First-principles data

At the r2SCAN+rVV10 level, LaAuS₂ in No. 7 shows a bulk modulus of 37 GPa.
According to MACE-MPA-0 (machine-learned potential), RbCoO₆Br in No. 149 has a bulk modulus of 61 GPa.
According to DFT (r2SCAN), Sm₂Fe₄Co₁₃ in No. 160 has a bulk modulus of 144 GPa.
At the DFT (r2SCAN) level, TiW in No. 65 shows a bulk modulus of 199 GPa.
According to SevenNet-0+D3(BJ) (machine-learned potential), Al3InS4F4 in P3m1 has a bulk modulus of 27 GPa.
Experimentally, Ta0.5W0.5B (alloy, Cmcm) has a bulk modulus of 337 GPa (radial X-ray diffraction in a diamond-anvil cell). At the DFT (r2SCAN) level, TaWB₂ in No. 38 shows a bulk modulus of 330 GPa.
According to r2SCAN+rVV10, SrYAgSe₃ in No. 63 has a bulk modulus of 52 GPa.
According to DFT (r2SCAN), TaMnCoGa in No. 216 has a bulk modulus of 233 GPa.
According to r2SCAN+rVV10, Sr2PdSb2 in C2/m has a bulk modulus of 49 GPa.
At the DFT (r2SCAN) level, V5W11 in P4/mmm shows a bulk modulus of 284 GPa.
At the r2SCAN+rVV10 level, As2OS2 in P-1 shows a bulk modulus of 21 GPa.
According to DFT (r2SCAN), Ag₂HfTeO₆ in No. 225 has a bulk modulus of 193 GPa.
At the DFT (PBEsol) level, TaCu₃ in No. 221 shows a bulk modulus of 178 GPa.
At the r2SCAN+rVV10 level, NaIn₅S₈ in No. 166 shows a bulk modulus of 72 GPa.
According to DFT (r2SCAN), ZrWO₂N₂ in No. 4 has a bulk modulus of 207 GPa.
At the DFT (r2SCAN) level, Mg4Au5Sn in P4/mmm shows a bulk modulus of 90 GPa.
Experimentally, MoN (P63mc) has a bulk modulus of 345 GPa (powder, synchrotron X-ray diffraction in a diamond anvil cell). At the PBE+U level, delta-molybdenum mononitride in No. 186 shows a bulk modulus of 211 GPa.
According to DFT (r2SCAN), BaH₂TeO₂F₄ in No. 31 has a bulk modulus of 38 GPa.
According to DFT (r2SCAN), HgCd₅O₆ in No. 12 has a bulk modulus of 145 GPa.
According to r2SCAN+rVV10, Ba₃In₂Sb₄ in No. 58 has a bulk modulus of 33 GPa.
According to B3LYP, zirconium tin carbide MAX phase has a bulk modulus of 123 GPa.
At the DFT (r2SCAN) level, Sc₄Pd₃Pt in No. 166 shows a bulk modulus of 129 GPa.
At the r2SCAN+rVV10 level, AgCuSiTe₃ in No. 9 shows a bulk modulus of 55 GPa.
At the DFT (r2SCAN) level, Zr₂Ga₃ in No. 43 shows a bulk modulus of 122 GPa.
When LiGdF4 (I41/a) is measured, the bulk modulus is 76 GPa (Birch-Murnaghan fit). At the rVV10 level, LiGdF4 in I41/a shows a bulk modulus of 81 GPa.
According to DFT (r2SCAN), TiRh₆Ge in No. 123 has a bulk modulus of 248 GPa.
According to DFT (r2SCAN), Rh₆Sn₃B₂Bi₂ in No. 189 has a bulk modulus of 151 GPa.
At the DFT-LDA level, half-Heusler TiCoSb in F-43m shows a bulk modulus of 168 GPa.
At the DFT (r2SCAN) level, CaLaMg₁₀ in No. 47 shows a bulk modulus of 36 GPa.
At the DFT (r2SCAN) level, Y₂NS in No. 166 shows a bulk modulus of 126 GPa.
According to DFT (PBEsol), CaBeGe in No. 194 has a bulk modulus of 63 GPa.
At the r2SCAN+rVV10 level, AsTeSe₃ in No. 11 shows a bulk modulus of 32 GPa.